With PBEsol+DMFT, we obtain for Ru3Ag2NiAl2 (No. 123) a γ_el of 40.120 mJ/(mol K²).

Calculations on Li2RhO3 (No. 71) with PBEsol+DMFT yield a γ_el of 11.238 mJ/(mol K²).

Calculations on MgSc2Co (No. 123) with PBEsol+DMFT yield a γ_el of 10.416 mJ/(mol K²).

Calculations on the (10-10) surface of Y6MoSb2 (P-62m) (21.0 Å film) with PBEsol+DMFT yield a γ_el of 15.012 mJ/(mol K²).

With PBEsol+DMFT, we obtain for CaTiIr2Ge (No. 119) a γ_el of 9.095 mJ/(mol K²).

Calculations on La2Co2Ge (No. 166) with PBEsol+DMFT yield a γ_el of 12.030 mJ/(mol K²).

Calculations on D019 Ni3Sn (-2% uniaxial strain along [0001]) with PBEsol+DMFT yield a γ_el of 6.916 mJ/(mol K²). In the lab, Ni3Sn (P63/mmc) shows a Sommerfeld coefficient of 9 mJ/(mol K²) (from the heat capacity, on a polycrystal).

With PBEsol+DMFT, we obtain for Sc3CoAl3Ge2 (No. 189) a γ_el of 7.542 mJ/(mol K²).

Calculations on CaTi2Ir3 (No. 123) with PBEsol+DMFT yield a γ_el of 6.786 mJ/(mol K²).

Calculations on Ta3Nb2N5 (No. 187) with PBEsol+DMFT yield a γ_el of 0.75 mJ/(mol K²).

With PBEsol+DMFT, we obtain for IrCo5 (No. 189) (+1.2% shear strain between [1-100] and [0001]) a γ_el of 68.58 mJ/(mol K²).

With PBEsol+DMFT, we obtain for Ca2Rh3As (R-3m) a γ_el of 8.190 mJ/(mol K²).

With PBEsol+DMFT, we obtain for RuRh (No. 187) a γ_el of 6.392 mJ/(mol K²).

With PBEsol+DMFT, we obtain for ε-Ti2N (No. 136) (-1.2% biaxial strain in the (100) plane) a γ_el of 4.398 mJ/(mol K²).

With PBEsol+DMFT, we obtain for YNbSn (100) (No. 129) (6.2 Å film) a γ_el of 11.991 mJ/(mol K²).

Calculations on LaRhAs (No. 109) with PBEsol+DMFT yield a γ_el of 4.104 mJ/(mol K²).

Calculations on W3Ir2Ni (No. 123) with PBEsol+DMFT yield a γ_el of 10.980 mJ/(mol K²).

Calculations on ZrNb2C (No. 65) with PBEsol+DMFT yield a γ_el of 6.212 mJ/(mol K²).

With PBEsol+DMFT, we obtain for TiTa3Co7Cu (No. 156) a γ_el of 62.47 mJ/(mol K²).

Calculations on HfVS3Se (No. 6) with PBEsol+DMFT yield a γ_el of 24.624 mJ/(mol K²).

Calculations on TiMnCoGa (No. 216) (-2.4% biaxial strain in the (001) plane) with PBEsol+DMFT yield a γ_el of 40.08 mJ/(mol K²).

Calculations on Ba3RuSb2O6 (No. 164) with PBEsol+DMFT yield a γ_el of 6.82 mJ/(mol K²).

Calculations on Ti3ZrC4 (No. 187) with PBEsol+DMFT yield a γ_el of 2.808 mJ/(mol K²).

Calculations on CoCu2 (001) (No. 10) (12.3 Å film) with PBEsol+DMFT yield a γ_el of 40.26 mJ/(mol K²).

Calculations on a sheet of Ni2SnTe2 (P63/mmc) (1 layer) with PBEsol+DMFT yield a γ_el of 6.005 mJ/(mol K²).

Calculations on TaCo2Ni (I-4m2) with PBEsol+DMFT yield a γ_el of 35.580 mJ/(mol K²).

With PBEsol+DMFT, we obtain for Ta4Co5IrAl6 (Fmm2) a γ_el of 64.45 mJ/(mol K²).

Calculations on RuGeSi (P-62m) with PBEsol+DMFT yield a γ_el of 4.650 mJ/(mol K²).

Calculations on TiRuIrIn (No. 216) with PBEsol+DMFT yield a γ_el of 0.964 mJ/(mol K²).

With PBEsol+DMFT, we obtain for LaPd2Ga (No. 166) a γ_el of 5.176 mJ/(mol K²).

With PBEsol+DMFT, we obtain for hexagonal Ti3Sn (+0.75% uniaxial strain along [0001]) a γ_el of 14.764 mJ/(mol K²).

Calculations on V4W (No. 166) with PBEsol+DMFT yield a γ_el of 21.995 mJ/(mol K²).